| formula | space group | system | functional | remark | result | measured |
|---|---|---|---|---|---|---|
| CuAu-ordered CuGaS2 | P-4m2 | - | HSE06 | - | atomic volume 19 Å^3/atom | CuGaS2 (I-42d): volume 18.72 Å³/atom (diffraction) |
| CaF2 | Fm-3m | +3% biaxial strain in the (001) plane | PBEsol | without LO-TO splitting | top zone-centre optical mode 326 cm^-1 | unstrained CaF2 (fluorite, Fm-3m): highest zone-centre phonon 323 cm⁻¹ (single crystal, 300 K, Raman spectroscopy) |
| BaPb3Se4 | Pm-3m, cubic | - | LDA | - | conduction-band effective mass 0.11 m_e | - |
| Na3MnNbO5 | P-1, triclinic | - | r2SCAN+U | - | theoretical smallest direct band-gap energy E_g,dir 2.55 eV | - |
| NiAs-type SnCu | - | (0001)-plane biaxial strain: +1.2% | SevenNet-l3i5 (machine-learned potential) | - | atomic volume 20 Å^3/atom | unstrained SnCu (P63/mmc): volume 19.33 Å³/atom (diffraction) |
| LiMnP | P4/nmm | - | r2SCAN+rVV10 | - | site magnetic moment (max.) 3.80 Bohr magnetons; magnetization 0.00 T | - |
| Ga4Se3S | R3m, rhombohedral | - | r2SCAN+rVV10 | - | formation energy per atom -0.7 eV/atom | - |
| Ga2AlP2Sb | I-4m2, tetragonal | - | TPSS | - | theoretical E_g^dir 0.619 eV | - |
| ZrTiN2Cl2 | P2/m, monoclinic | free-standing 2D crystal, 1 ML | PBE+D3(BJ) | - | cleaving energy 0.3 J m⁻² | - |
| VSiP | P4/nmm, tetragonal | - | r2SCAN | - | magnetization M 0.0 μB per atom | - |
| Cs2Au2Sb | P-3m1, trigonal | - | r2SCAN | - | atomic volume 40 Å^3/atom | - |
| Au2O3 | Fdd2, orthorhombic | - | the Wannier-Mott model (on r2SCAN's masses and permittivity) | - | Wannier-Mott exciton radius 4.4 Å; exciton binding energy in the hydrogenic Wannier model 0.213 eV | - |
| InOI | Pmmn, orthorhombic | - | r2SCAN | - | m*_DOS,e 0.23 m_e; lightest principal electron mass 0.20 m_e; effective electron mass m_n* in the direction of largest mass 0.29 m_e; interband spacing to the next-higher band at the electron band edge 2.23 eV; hole density-of-states effective mass 3.57 m_e; minimum eigenvalue of the hole effective-mass tensor 0.39 m_e | - |
| BeZn2S2Se | P3m1, trigonal | (0001)-plane biaxial strain: +3% | PBEsol+U | - | energy relative to the unstrained structure 13.74 meV per atom; half-trace of the in-plane stress tensor (compression negative) 4.056 GPa | - |
| CsRbSn2O3 | R-3m, rhombohedral | temperature: 300, carriers: holes, doping: 19 | r2SCAN's bands with HSE06's correction to the gap (with spin-orbit coupling) | - | theoretical E_g (with SOC) 1.74 eV | - |
| Fr2CeI4Br2 | C2/m, monoclinic | - | r2SCAN+rVV10 | - | mass per unit volume 5.32 g/cm3; ΔE vs. competing phases 14 meV per atom | - |
| BaCuCl | P4/nmm | - | r2SCAN, of the electrons alone, at long wavelengths | - | index of refraction 2.539; Δn 0.317 | - |
| TaNbMo | P3m1 | - | PBEsol | without LO-TO splitting | top zone-centre optical mode 212 cm^-1 | - |
| ScMgGe | P6_3/mmc, hexagonal | - | SevenNet-l3i5 (machine-learned potential) | - | lowest zone-center optical phonon frequency (negative if imaginary) -78.16 cm^-1 | - |
| Ni5In2Si4O16 | C2/m, monoclinic | - | r2SCAN+U | the magnetic order is undecided | magnetization M 0.4 μB per atom | - |
| MgP2O6 | C2, monoclinic | - | r2SCAN, of the electrons alone, at long wavelengths | - | index of refraction 1.513; Δn 0.022 | MgP2O6 (amorphous): refractive index 1.4974 (at 546.06 nm, melt-quenched glass) |
| CsMgFeSeS2 | Cmcm, orthorhombic | - | r2SCAN+rVV10 | - | mass per unit volume 3.76 g/cm3; cohesive energy E_c 3.89 eV/atom | - |
| Ca3PbHgO6 | R-3c, rhombohedral | - | r2SCAN | - | magnetization M 0.0 μB per atom | - |
| NbSSe | R3m | sheet, 1 layer | LDA | - | mean density of states in a window of roughly ±0.2 eV centred on E_F 0.909 states/eV per atom | - |
| Mn4WN5 | I-4, tetragonal | - | r2SCAN | - | DOS(E_F) 0.34 per eV per atom | - |
| anatase-type ZrO2 | - | (001)-plane biaxial strain: +2% | r2SCAN | - | static k value 18 | unstrained ZrO2 (phase not stated): static permittivity 25 |
| tetragonal CaSi2 | - | - | derived from the RPA on formation and cohesion (on PBEsol's orbitals) | - | random-phase approximation (RPA) formation energy E_f normalized per Ca atom -0.91 eV | - |
| BaNiAs | Cmce, orthorhombic | - | PBEsol | - | atomic volume 24 Å^3/atom | - |
| AlPb | P4/mmm, tetragonal | - | PBEsol | - | theoretical E_gap 0.0 eV | - |
| half-Heusler YPtSb | - | - | HSE06 | - | theoretical E_gap 0.8 eV | band gap 0.16 eV (high-temperature resistivity) |
| CsReF8 | P422, tetragonal | - | PBE | - | mass per unit volume 4.20 g/cm3; ΔE vs. competing phases 8 meV per atom; cohesive energy E_c 4.07 eV/atom | - |
| cubic perovskite CsHgF3 | - | 5 GPa | PBEsol | - | lowest zone-center optical phonon frequency (negative if imaginary) 47.28 cm^-1 | - |